DFT results

## C<sub>28</sub>H<sub>22</sub>N<sub>2</sub>O<sub>18</sub>Sm<sub>2</sub> (P-1)
r2SCAN+rVV10 results
elastic constant C<sub>44</sub>: 13.8 GPa
elastic constant C<sub>55</sub>: 29.3 GPa
elastic constant C<sub>66</sub>: 20.1 GPa
elastic constant C<sub>14</sub>: -7.4 GPa
elastic constant C<sub>15</sub>: 13.1 GPa
elastic constant C<sub>16</sub>: -3.8 GPa

## LaBaSbO<sub>5</sub> (P4<sub>2</sub>/n), spin-restricted
DFT (r2SCAN) results
volume: 15.8 Å³/atom

## CuAu-ordered AlGaAs<sub>2</sub> (P-4m2)
DFT (r2SCAN) results
conduction-band effective mass: 0.17 m0

## U<sub>4</sub>Ra<sub>3</sub>O<sub>12</sub> (C2/m)
r2SCAN+U results
number of 6d electrons per uranium atom in filled states: 1.6
barycentre of the filled part of the U 6d band referenced to the valence band edge E<sub>v</sub>: -4.98 eV
number of 5f electrons per uranium atom in filled states: 2.7
barycentre of the filled part of the U 5f band referenced to the valence band edge E<sub>v</sub>: -2.05 eV
number of 2p electrons per oxygen atom in filled states: 4.8
barycentre of the filled part of the O 2p band referenced to the valence band edge E<sub>v</sub>: -4.05 eV

## CdSr<sub>2</sub>P<sub>2</sub> (Cmc2<sub>1</sub>)
MS0 results
volume: 27.3 Å³/atom

## Heusler GaPd<sub>2</sub>Sc
DFT (PBEsol) results
volume: 15.6 Å³/atom
measured: volume 15.97 Å³/atom (diffraction)

## NbB3 (C2/c)
DFT (PBEsol) results
median phonon energy weighted by contribution to the resistivity at 77 K: 26 meV

## RuInSr<sub>2</sub>O<sub>6</sub> (P2<sub>1</sub>/c)
DFT (r2SCAN) results
average ruthenium spin moment with its induced spin polarisation included: 3 μ_B

## RhLaS<sub>3</sub> (Pnma)
DFT (r2SCAN) results
Bader partial charge averaged over La sites: 1.91 e
Bader partial charge averaged over Rh sites: 0.58 e
Bader partial charge averaged over S sites: -0.83 e

## RuMn<sub>2</sub>Si (F-43m), Va<sub>Si</sub><sup>0</sup> defect, Si-rich
DFT (r2SCAN) results
unrelaxed formation energy E<sub>f</sub>: 2.81 eV
net magnetic moment change Δμ: 0.7 μ_B

## Mn<sub>2</sub>SrAs<sub>2</sub> (P-3m1)
PBE+D3 results
formation energy: -0.55 eV/atom

## IrPTe (Pbca), small electron polaron
DFT (r2SCAN) results
remark: no self-trapped carrier was found
trapping energy: 0.00 eV

## C<sub>26</sub>H<sub>16</sub>N<sub>2</sub>S<sub>2</sub> (P-1)
r2SCAN+SOC results
spin-orbit-induced spin splitting in the valence band: 0.00 meV
linear-in-k valence-band spin-splitting parameter: 0.00 eV Å
conduction-band spin splitting Δ<sub>c</sub>: 0.00 meV
conduction-band spin-splitting coefficient α: 0.00 eV Å

## Al<sub>6</sub>ZnPdSr<sub>2</sub> (R-3), In<sub>Al</sub> defect, site fraction 1/24
AM05 results
density of states within about 0.4 eV of the Fermi energy: 0.298 states/eV per atom

## Y2CoIr3P4 (P-4m2)
DFT (r2SCAN) results
DOS(E<sub>F</sub>) (with SOC): 0.43 per eV per atom
SOC-corrected cohesive energy: 5.59 eV/atom

## CaB<sub>4</sub>S<sub>7</sub> (Pmn2<sub>1</sub>), Ca<sub>i</sub> defect
r2SCAN with HSE06 band edges results
zero-phonon line (ZPL) for hole capture at q = +1: 2.81 eV
structural relaxation energy after a defect of charge +1 captures a hole: 0.20 eV
mean phonon energy E<sub>ph</sub> for capture of a hole by the +1 charge state: 44 meV
S (Huang–Rhys, lower bound) for h⁺ capture at q = +1: 4.6
classical barrier height E<sub>b</sub> for nonradiative h⁺ capture at q = +1: 8.44 eV
vertical emission energy for radiative hole capture by the +1 state: 2.61 eV

## ilmenite-type CaSnO<sub>3</sub>(0001)/hexagonal BeO(0001)B interface, lattice match 2
r2SCAN+rVV10 results
work of separation: 2.03 J/m^2
shortest nearest-neighbour distance across the interface: 1.59 angstrom
interfacial dipole energy: -2.30 eV

## ScZnRbSe<sub>3</sub> (Cmcm)
r2SCAN+rVV10 shifted to the HSE06 gap results
refractive index for 589 nm light polarised parallel to the a-axis: 2.68
n (E ∥ b, λ = 589 nm): 2.41
c-axis refractive index at 589 nm: 2.65

## Y2AgAu (P4/mmm)
DFT (r2SCAN) results
ρλ along the worst axis: 13.8 ×10⁻¹⁶ Ω m²

## Ir<sub>3</sub>Ca<sub>2</sub>O<sub>8</sub> (C2/m)
DFT (r2SCAN) results
Bader partial charge averaged over Ca sites: 1.64 e
Bader partial charge averaged over Ir sites: 1.72 e
Bader partial charge averaged over O sites: -1.05 e

## tetragonal BaO<sub>2</sub>(001) with a cubic BaF<sub>2</sub>(111) overlayer
r2SCAN+rVV10 with HSE06 band edges results
band offset VBM(BaF<sub>2</sub>) − VBM(BaO<sub>2</sub>): -3.27 eV
band offset CBM(BaF<sub>2</sub>) − CBM(BaO<sub>2</sub>): 1.70 eV

## AgY<sub>2</sub>Sb<sub>4</sub> (P-4m2)
r2SCAN+rVV10 results
reflectivity (450 nm): 43 %
reflectivity (550 nm): 41 %
reflectivity (633 nm): 46 %
reflectivity (650 nm): 48 %

## cubic perovskite SrSiO<sub>3</sub>, Va<sub>Sr</sub> defect
r2SCAN with HSE06 band edges results
ZPL (e⁻ capture at q = -1): 3.89 eV
E<sub>rel</sub> (e⁻ capture at q = -1): 1.14 eV
⟨ħω⟩ (e⁻ capture, initial q = -1): 75 meV
Huang–Rhys factor S (lower bound, electron capture, q = -1): 15.2
classical nonradiative multiphonon (NMP) barrier for electron capture in charge state -1: 1.66 eV
vertical emission energy for radiative electron capture by the -1 state: 2.75 eV

## RhCr (Pmma)
hybrid DFT (HSE06) results
calculated electronic band gap: 0.00 eV